Simulation summary

According to DFT-HSE06, La2MoO6 (P21/c) has a computed widest band gap in the vicinity of the Fermi level of 3.885 eV and a computed energy of the lowest unoccupied state relative to the highest occupied state of 3.885 eV. In the lab, La2MoO6 (I-42m) shows a band gap of 3.65 eV (powder, absorption edge from reflection spectrum).

At the r2SCAN+rVV10 level, PdSnS4 (C2/m) shows a density of states effective mass of holes of 1.1 m_e, a Nv at 300 K of 2.9e+19 cm⁻³ and an energy offset between the first and second valence bands of 0.56 eV.

At the DFT-r2SCAN level, AlB6BiO18Sr6 (R-3, no. 148) (at a temperature of 300 K) shows an a-axis lattice thermal conductivity of 1.5 W m-1 K-1, a lattice thermal conductivity κl in the b direction of 1.5 W m-1 K-1 and a κL along c of 1.8 W m-1 K-1.

At the DFT-HSE06 level, Cu2Ga3La (P6/mmm, no. 191) shows a minimum optical phonon frequency ω_min at the Γ point (imaginary modes negative) of 82.64 cm⁻¹.

According to DFT-r2SCAN, B2GaTa3 (P6_3/mmc, no. 194) has a B NQCC (absolute value) of 0.213 MHz and a highest B NQR frequency of 0.106 MHz.

At the DFT-r2SCAN level, Ag2F5 (P-1, no. 2) (at a temperature of 300 K) shows a κL along a in a single 100 nm grain of 0.85 W m-1 K-1, a grain-interior phonon thermal conductivity parallel to b at 100 nm grain size of 1.2 W m-1 K-1 and a c-axis κph within one 100 nm crystallite of 1.3 W m-1 K-1.

According to r2SCAN+rVV10, Ag3Cl8Pu (C2/m, no. 12) has a volume per atom of 25.2 A^3/atom.

According to r2SCAN+U, O6Sr2WY (P2_1/c, no. 14) has a μ0M of 0.083 T.

At the DFT-r2SCAN level, TiAs (P63/mmc) shows a heat of formation of -1.06 eV per atom.

At the DFT-HSE06 level, PPbPt5 (P4/mmm, no. 123) (-2.4% (110) biaxial strain) shows a mean density of states in a window of roughly ±0.2 eV centred on EF of 0.309 states/eV per atom, an energy relative to the unstrained structure of 23.86 meV/atom and a mean in-plane stress (negative in compression) of -10.04 GPa.

At the DFT-r2SCAN level, AgS2Sc (P-3m1, no. 164) shows a root-mean-square displacement of Ag along one axis at 298 K of 0.194 Å, a root-mean-square displacement of Sc along one axis at 298 K of 0.094 Å and a root-mean-square displacement of S along one axis at 298 K of 0.095 Å.

According to r2SCAN with HSE06 band edges, a F_Se center in SSe3Zn4 (P-43m, no. 215) (optimal growth conditions for forming the defect) has a formation energy ΔEf with the Fermi level at the center of the bandgap of 1.04 eV.

At the HSE06 + spin-orbit coupling level, holes in Ba6BiP3 (P21/m) shows a thermopower S with 1e+18 carriers/cm³ at 600 K of 576 uV/K, a thermopower S with 1e+19 carriers/cm³ at 600 K of 381 uV/K, a thermopower S with 1e+20 carriers/cm³ at 600 K of 191 uV/K and a thermopower S with 1e+21 carriers/cm³ at 600 K of 16 uV/K.

According to DFT-r2SCAN, a random solid solution of CuIn0.875Al0.125S2 (I-42d, no. 122) has an average Al–S nearest-neighbor distance of 2.29 Å and an average In–S nearest-neighbor distance of 2.49 Å.

According to DFT-r2SCAN, AgLuSe2 (P2_12_12_1, no. 19) (at a temperature of 300 K) has a median free path ℓ of the phonons that carry heat of 26 nm, a median vg (heat carriers) of 1.6 km/s and a median heat-carrier lifetime of 17 ps.

According to DFT-r2SCAN, Ni6SbSn (Pmm2, no. 25) has a spectral reflectance R(λ) at 450 nm of 41 %, a spectral reflectance R(λ) at 550 nm of 53 %, a spectral reflectance R(λ) at 633 nm of 58 % and a spectral reflectance R(λ) at 650 nm of 59 %.

According to r2SCAN+rVV10 shifted to the HSE06 gap, K2PrErSe4 (P2/m) (remark: 4f levels left out) has a computed E_onset − Eg of 0.57 eV, a photon energy hν at the 10 per micron onset of direct absorption of 3.42 eV, a direct absorption coefficient at 589 nm of 0.00 per μm and an ideal PCE at 0.5 μm absorber thickness (direct transitions only) of 3.6 %.

At the DFT-r2SCAN level, a (110)-oriented surface of CsCl-type CoTi (remark: on (110), N next to Ti, H to Co and Ti) shows a DFT-r2SCAN reaction barrier for NH3 dissociation from the adsorbed molecular precursor of 0.68 eV, a TS energy for NH3 bond scission calculated with the r2SCAN meta-GGA of -0.294 eV and an energy of dissociatively adsorbed NH3 with adjacent fragments, using the r²SCAN functional of -2.31 eV.

At the MS-B86bl level, FrLiHgS2 (I-4m2) shows an orientationally averaged effective hole mass (harmonic average) of 0.866 m_e.

According to DFT-r2SCAN, LiO (C2/m, no. 12) has a static dielectric constant of 6.5.

At the DFT-r2SCAN level, Ba2O6ScSn (Fm-3m, no. 225) shows an average Bader volume of Ba of 22.2 Å³, an average Bader volume of Sc of 8.2 Å³, an average Bader volume of Sn of 9.5 Å³ and an average Bader volume of O of 13.6 Å³.

At the DFT-r2SCAN level, Ca2NiGa3 (Cm) shows a C44 of 44.9 GPa, a C55 of 30.6 GPa, a C66 of 40.6 GPa, a C15 of -10.6 GPa, a C25 of 17.7 GPa and a C35 of -9.0 GPa.

At the LC-ωPBE level, AlAsIn2Sb2 (P3m1, no. 156) shows a volume per atom of 29.2 A^3/atom.

At the r2SCAN+rVV10 level, a (10-1)-oriented surface of SeSr4Te3 (P2/c, no. 13) (SeSr4Te3-terminated, with SeSr4Te3 beneath, from the bulk band edges) shows a CBM depth below vacuum of 2.53 eV.